DFT results

With r2SCAN, from the optical spectrum, we obtain for YSeS [P4/nmm, tetragonal] a plasma frequency of the Drude term of 5.80 eV.
Calculations on Cs<sub>2</sub>AgAuCl<sub>6</sub> [P-1, triclinic] with r2SCAN+rVV10 yield a density ρ of 4.61 g cm⁻³, a decomposition energy ΔE<sub>d</sub> (compound minus competing phases) of 69 meV atom⁻¹ and a cohesive energy of 2.95 eV per atom.
Calculations on Cs<sub>3</sub>Au<sub>3</sub>Bi<sub>2</sub> [R-3m, rhombohedral] with r2SCAN+rVV10 yield a heat of formation of -0.4 eV per atom.
With LDA, we obtain for silver bismuth sulfide (AgBiS<sub>2</sub>) [R-3m, rhombohedral] a calculated minimum vertical band gap of 1.034 eV.
With HSE06@PBE, we obtain for TlYS<sub>2</sub> [R-3m, rhombohedral] a calculated minimum vertical band gap of 3.248 eV.
Calculations on Sc<sub>5</sub>NiTl<sub>2</sub>Sn [Cmcm, orthorhombic] with r²SCAN yield a density ρ of 6.85 g cm⁻³, a decomposition energy ΔE<sub>d</sub> (compound minus competing phases) of 11 meV atom⁻¹, a cohesive energy of 4.08 eV per atom and a density of states at the Fermi level of 0.64 per eV per atom.
With a test of r2SCAN's magnetic order (no splitting calculated), we obtain for Cs2TcF6 [P-3m1] a mean altermagnetic spin-splitting energy calculated with the HSE06 hybrid functional of 0.000 eV.
With HSE, we obtain for niobium phosphide (NbP) [I4<sub>1</sub>md, tetragonal] (remark: doubtful: the step to a band edge, which was taken from another method's bands, may not hold here) a calculated band gap of 0.0 eV. Experiment gives it a band gap of 0 eV (a metal, no gap).
Calculations on BaMn<sub>2</sub>N<sub>2</sub> [I4/mmm, tetragonal] (double counting: following, kelvin: 600) with PBEsol+DMFT at 600 K, paramagnetic yield an E<sub>g</sub> (DMFT, paramagnetic) of 0.7 eV, a max. long-lived local moment m<sub>z</sub> (DMFT, PM phase) of 4.3 μB and a maximum instantaneous local moment along a single axis (DMFT) of 4.41 μB.
With r2SCAN+U, we obtain for LiCo<sub>3</sub>O<sub>4</sub> [Cmmm, orthorhombic] a heat of formation of -1.4 eV per atom.
With r²SCAN, we obtain for La<sub>2</sub>Ni<sub>8</sub>Zn<sub>9</sub> [R-3m, rhombohedral] a density ρ of 8.12 g cm⁻³, a cohesive energy of 3.30 eV per atom and a density of states at the Fermi level of 0.60 per eV per atom.
With GGA-PBEsol, we obtain for TaMoCS [P3m1] a lowest q = 0 optical phonon frequency ν<sub>opt</sub> (minus sign if imaginary) of 165.1 cm-1, a phonon contribution to the basal-plane electrical resistivity at room temperature of 30.31 μΩ·cm, a phonon-limited electrical resistivity ρ<sub>c</sub> at room temperature of 33.41 μΩ·cm, an electron-phonon coupling strength λ of 0.750 and a mean free path l<sub>e</sub> of conduction electrons at room temperature of 3.487 nm.
With GGA-PBEsol, we obtain for Al<sub>4</sub>AsSb<sub>3</sub> [P-4m2, tetragonal] a bulk modulus B of 58 GPa.
With r2SCAN+rVV10, we obtain for AgFeCl<sub>5</sub> [P-1, triclinic] a max. atomic moment of 3.69 μB, a net magnetization of 0.00 T and an E(lowest non-FM order) − E(FM) of -14 meV per magnetic atom.
With HSE, we obtain for MgCdSi<sub>2</sub>Se<sub>6</sub> [C2, monoclinic] a calculated direct band gap of 3.40 eV.
Calculations on a neutral F vacancy in ZnF2 [Pbcn] (24-atom cell, F-rich) with GGA-PBEsol yield a defect formation enthalpy ΔH<sub>f</sub> of 5.2 eV.